Crystal  Space group  Case  experimental value  Method  Remark  Result
GaAl3N4  Pm  -  -  r2SCAN  -  refractive indices for light polarised (along b) 2.101; refractive indices for light polarised (along c) 2.102; refractive indices for light polarised (along a) 2.141
Ag$_2$ZnZr$_3$  #123  -  -  r2SCAN  -  magnetic moment 0.19 μB per atom
BrCdS$_2$Sb  #12  -  -  r2SCAN  -  elastic constant (C46) 4.4 GPa
LuScCCl2  P3m1  -  -  r2SCAN  -  r2SCAN gap without the coupling 1.11 eV
Se$_5$SnZn$_4$  #44  +1% biaxial strain in (001), no Poisson relaxation  -  PBEsol  -  lowest optical phonon at the zone centre (negative if imaginary) 23.62 cm⁻¹
Cl$_6$MnRbTi  #15  -  -  r²SCAN+U+rVV10  -  electron mass (at 2° from the normal to the bc plane) 7.5 m_e
Co$_2$Hf$_7$Sn$_2$  #44  -  -  r2SCAN  -  absorption of a small sphere in water (400 to 700 nm) 14 μm²/μm³; absorption of a small sphere in water (700 to 1350 nm) 4.9 μm²/μm³
Mg3MnO4  Cmmm  -  -  r2SCAN  -  mean spins with what they induce (Mn) 4.96 μB
NiAg2Zn5  I4/mmm  -  -  r2SCAN  -  volume 14.1 Å³ per atom
tetragonal O$_3$PbTe  -  -  -  r2SCAN  -  bulk modulus 36 GPa
Ta$_3$Ti$_2$W$_2$  #12  -  -  r2SCAN  -  electrons per atom (filled shells, Ti 3d) 2.9; band centre from the Fermi level (filled shells, Ti 3d) -1.38 eV; electrons per atom (filled shells, Ta 5d) 4.1; band centre from the Fermi level (filled shells, Ta 5d) -1.88 eV; electrons per atom (filled shells, W 5d) 5.1; band centre from the Fermi level (filled shells, W 5d) -2.14 eV
CdMgTe$_4$Zn$_2$  #121  tellurium-site nitrogen  -  HSE06  -  transition level above valence band (0/-1) 0.07 eV; transition level below conduction band (0/-1) 2.17 eV
BaS$_2$Zn  #62  free holes  -  HSE06 + SOC  -  Seebeck coefficient at 300 K (doping 1e+18 per cm³) 515 μV/K; Seebeck coefficient at 300 K (doping 1e+19 per cm³) 319 μV/K; Seebeck coefficient at 300 K (doping 1e+20 per cm³) 143 μV/K; Seebeck coefficient at 300 K (doping 1e+21 per cm³) 39 μV/K
CdDy$_2$Te$_4$  #227  -  -  r²SCAN+rVV10  -  rms displacement along one axis at 298 K (Dy) 0.124 Å; rms displacement along one axis at 298 K (Cd) 0.132 Å; rms displacement along one axis at 298 K (Te) 0.121 Å
La6AsS5  C2/m  -  -  r²SCAN+rVV10  -  bulk modulus 84 GPa
Ba$_2$O$_4$Ti  #139  -  Ba2O4Ti (P21/c): volume = 17.65 Å³/atom (diffraction)  r2SCAN  -  volume 15.3 Å³ per atom
ScPt2Al3  P6/mmm  -  -  PBEsol  -  formation energy -0.91 eV per atom
PdSrZn$_2$  #166  -  -  r2SCAN  -  states at the Fermi level 0.45 per eV per atom
NiNpMoO6  P-31c  -  -  r²SCAN+U  -  field gradient Vzz (Ni) -1.19 ×10²¹ V/m²; field gradient's asymmetry (Ni) 0.00; quadrupole coupling size (Ni) 4.65 MHz; highest NQR line (Ni) 2.33 MHz; field gradient Vzz (Mo) 14.9 ×10²¹ V/m²; field gradient's asymmetry (Mo) 0.00
Al$_3$CuGa$_4$La$_2$  #115  -  -  r2SCAN  -  plasma frequency 3.25 eV; rms Fermi velocity 5.92 ×10⁵ m/s; resistivity times mean free path 30.4 ×10⁻¹⁶ Ω m²; lowest plasma frequency 2.19 eV; highest plasma frequency 3.67 eV; resistivity times mean free path along best axis 25.1 ×10⁻¹⁶ Ω m²
Ga$_4$In$_3$Sn  #59  -  -  r2SCAN  -  mean Bader charge (In) 0.14 e; mean Bader charge (Ga) -0.14 e; mean Bader charge (Sn) 0.13 e
Rb5InPb8  R-3m  -  -  HSE06 + SOC  -  undoped Seebeck coefficient (a, 300 K) -219 μV/K; undoped Seebeck coefficient (a, 600 K) -73 μV/K; undoped Seebeck coefficient (c, 300 K) -427 μV/K; undoped Seebeck coefficient (c, 600 K) -190 μV/K
Cs2NaInCl6  Fm-3m  -  -  PBEsol  -  lowest optical phonon at the zone centre (negative if imaginary) 22.92 cm⁻¹
film of Mo$_3$Ga on a-HfO$_2$  -  -  -  r2SCAN  a learned potential made the glass  work function of the parted electrode 4.13 eV; unrelaxed work of separation 1.69 J/m²
Au$_3$C$_6$CoKN$_6$  #149  -  -  r2SCAN  -  quadrupole coupling size (Co) 116 MHz; highest NQR line (Co) 24.8 MHz; field gradient's asymmetry (C) 0.05; field gradient Vzz (N) -6.30 ×10²¹ V/m²; field gradient's asymmetry (N) 0.05
B$_2$F$_4$  #14  -  -  r²SCAN+rVV10  -  hole mass (at 10° from [101]) 1.4 m_e; hole mass (along b) 12 m_e; hole mass (at 11° from [10−1]) 28 m_e
BaGaLaO$_4$  #19  -  volume = 15.42 Å³/atom (diffraction)  r²SCAN+rVV10  -  volume 15.2 Å³ per atom
Rh  Fm-3m  -  volume = 13.75 Å³/atom (diffraction)  BLYP  -  volume 14.8 Å³ per atom
In$_3$Ni$_2$  #164  -  formation enthalpy = -0.2147 eV/atom (298.15 K, experimental value quoted from Schmid)  LDA  -  formation energy -0.24 eV per atom
Sc2Pt3Si2  Pbam  holes  -  r²SCAN + SOC  The undoped crystal's own electrons and holes change the coefficient by 10 μV/K or more up to 10²¹ per cm³ at 300 K, up to 10²¹ at 600 K and up to 10²¹ at 900 K, and the second set's often at heavier doping and lower temperature too. Those values hang on the overlap, and on giving electrons and holes the same relaxation time. HSE06 gives these bands no gap  highest power factor over relaxation time (300 K) 0.63 ×10¹⁰ W/(m K² s); highest power factor over relaxation time (600 K) 1.1 ×10¹⁰ W/(m K² s); highest power factor over relaxation time (900 K) 0.82 ×10¹⁰ W/(m K² s)
CuCrTeO6  P42nm  -  -  HSE06  -  computed band gap 0.92 eV
CuAlS2  P-4m2  S on Al's site, in the growth that favours it most  -  r²SCAN with HSE06 band edges  -  formation energy with Fermi level at valence band top (charge -2) 4.78 eV; formation energy with Fermi level at valence band top (charge -3) 7.24 eV